DFT results

MoP2 [C2/m] by r²SCAN+rVV10 → calculated E_g 0.00 eV; vs lab value: MoP2 (orthorhombic Cmc21): band gap 0 eV (metallic, no gap)
CuScTe2 [R3m] by HSE06 → calculated E_g 0.75 eV
Na6Pt3H10 [Fmmm] by HSE06 → calculated E_g 1.20 eV
SrAuP [Pnma] by HSE06 → calculated E_g 0.82 eV
Y2CF2 [P-3m1] by HSE06 → calculated E_g 1.94 eV
LiPdZnIn [F-43m] by r2SCAN → calculated E_g 0.00 eV
CaCN2 [R-3m] by BLYP → calculated E_g 3.51 eV
scheelite-type BaWO4 [I41/a], start: r²SCAN by GW (G0W0 from r²SCAN) → calculated E_g 7.36 eV